Calculated properties

Ni(111) on hexagonal CdSe(101̄0); r2SCAN+rVV10; shortest nearest-neighbour distance across the interface 2.40 Å; interface dipole 0.241 eV
Mg₂Hg₂Te₃I₂ (I4̄m2); r2SCAN+rVV10 with the gap of HSE06, with independent particles; 193 nm k value of the film 1.68; refractive index n of the film at 193 nm 2.27
Sc3S4 (C2/m); r²SCAN; Sc 3d partial density of states at the Fermi level per eV per Sc atom 0.61; S 3p partial density of states at the Fermi level per eV per S atom 0.046
Ba₃Ca₂Si₂N₆ (C2/c), substitutional promethium impurity at the calcium site (Pm_{Ca}), in the growth environment that most promotes this defect; r2SCAN with HSE06 band edges (remark: further charges may be stable); formation energy at the VBM for charge state +1 -1.28 eV; formation energy at the VBM for charge state -1 3.69 eV
Sr2ZnAl (Amm2); r²SCAN; reflectance at 450 nm 51 %; reflectance at 550 nm 40 %; reflectance at 633 nm 51 %; reflectance at 650 nm 52 %
AgZnAl2 (R3m); r²SCAN; ratio of absorption cross-section to particle volume for a small sphere suspended in water at wavelengths of 400 to 700 nm 5.6 μm²/μm³; ratio of absorption cross-section to particle volume for a small sphere suspended in water at wavelengths of 700 to 1350 nm 1.5 μm²/μm³
ScHfRuIr (F4̄3m), 193Ir Mössbauer effect; r²SCAN; isomer shift at Ir nuclei with respect to a metallic Ir absorber 1.29 mm/s; Ir quadrupole splitting 0.00 mm/s
ordered HfS₀.₈Se₁.₂ (P1̄), substitutional chlorine impurity at the sulfur site (Cl_{S}) (site 2 of 2), 1-in-8 replacement; r2SCAN+D3(BJ); cell parameter a 3.684 Å; b 7.157 Å; lattice constant c 14.11 Å; doped-site bond distance d_avg, averaged over the 3 nearest neighbours 2.676 Å; ΔV/V (per-atom volumes) -0.193 %
Ti₂NbV(100) (Imm2); r²SCAN; E_surf 2.02 J/m²
C₁₁H₁₅ClN₄O (P1̄); r2SCAN+rVV10; DOS effective mass md* of the conduction band 13 mₑ; conduction band effective density of states Nc at 300 K 1.1e+21 per cm³; splitting between the lowest and second-lowest conduction bands 0.00 eV; effective mass (holes) 6.9 mₑ; valence-band density-of-states effective mass 6.2 mₑ; Nv at 300 K 3.9e+20 per cm³
rutile FeF2 (P42/mnm); HSE06+D3 (remark: D3 may have made this false); C33 177 GPa; C44 35.3 GPa; C66 84.1 GPa [measured: C33 173.2 GPa (298 K)]
KCePo₂ (R3̄m); r2SCAN+rVV10; per-atom electron population of the occupied K(3p) states 6.0; centroid of the occupied K 3p PDOS (E_VBM = 0) -14.27 eV; per-atom electron population of the occupied Ce(5d) states 1.7; centroid of the occupied Ce 5d PDOS (E_VBM = 0) -2.23 eV; per-atom electron population of the occupied Ce(4f) states 1.2; centroid of the occupied Ce 4f PDOS (E_VBM = 0) -0.12 eV
SrAg₃O₄ (Pm3̄n); r²SCAN; ratio of absorption cross-section to particle volume for a small sphere suspended in water at wavelengths of 400 to 700 nm 18 μm²/μm³; ratio of absorption cross-section to particle volume for a small sphere suspended in water at wavelengths of 700 to 1350 nm 25 μm²/μm³
YRh₅Sb₂ (Immm); r²SCAN; DOS at EF 0.66 per eV per atom
magnesium telluride (MgTe) (F4̄3m), substitutional lithium impurity at the magnesium site (Li_{Mg}); DD-RSH-CAM (remark: further charges may be stable); (+1/0) level relative to the valence band maximum 0.73 eV; donor ionization energy (+1/0) 3.30 eV; acceptor ionization energy (0/-1) 0.84 eV; (0/-1) level's depth below the conduction band minimum 3.20 eV
ordered Zr₀.₅Ti₀.₅SnTe₄ (Cm); optB88-vdW (remark: doubtful: it includes the strain energy of another functional's geometry); TiSnTe₄–ZrSnTe₄ mixing energy (Cmc21 endmembers as reference) 1.389 meV atom⁻¹
Y2FeAu (P4/mmm); r²SCAN; ρ × λ (worst axis) 32.7 ×10⁻¹⁶ Ω m²
ZnNbF₆ (P312); r2SCAN shifted to the HSE06 gap; refractive index at 589 nm (E ⊥ c) 1.60; refractive index nc at 589 nm 1.61
CdAsP (I2₁2₁2₁), substitutional oxygen impurity at the phosphorus site (O_{P}); r2SCAN with HSE06 band edges (remark: further charges may be stable); (+1/-1) level relative to the valence band maximum 1.07 eV; (+1/-1) level's depth below the conduction band minimum 0.08 eV
ordered HgBeSe₀.₅Te₁.₅ (P3m1); r2SCAN-L; cell volume per atom 27.6 A^3/atom
CdPtGeO₅ (C2/c), substitutional cobalt impurity at the platinum site (Co_{Pt}), assuming phase equilibrium with the bulk decomposition products; r2SCAN with HSE06 band edges; formation energy at the VBM for charge state 0 -0.05 eV; formation energy at the VBM for charge state -1 1.01 eV; formation energy at the VBM for charge state -2 2.99 eV
Nb₆Mo₅Ir (Immm); r²SCAN; ħω_p 5.63 eV; Fermi-surface rms average of vF 6.12 ×10⁵ m/s; resistivity–mean free path product (ρλ) 10.1 ×10⁻¹⁶ Ω m²; lowest free-carrier plasma energy 5.38 eV; maximum plasma frequency 5.93 eV; resistivity–mean free path product along the best axis 9.49 ×10⁻¹⁶ Ω m²
cesium tetraiodomercurate (Cs₂HgI₄) (P2₁), substitutional tellurium impurity at the iodine site (Te_{I}) (site 3 of 4), 1-in-16 replacement; PBEsol+D3(BJ); calculated widest DOS gap near the Fermi level EF 0.710 eV; calculated electronic gap between occupied and empty levels 0.000 eV
wurtzite-derived Zn₂PN₃, (010) plane strained biaxially by +1%; r²SCAN; longest N bond length in the first coordination shell 1.735 Å; out-of-plane strain normal to (010) -0.725 %